Calculated properties

| formula | method | spin moment per Fe atom [μB] | observed |
|---|---|---|---|
| lanthanum orthoferrite (LaFeO$_3$) | vdW-DF-cx | 2.46 | ordered moment 4.6 μB (orthorhombic perovskite, for Fe) |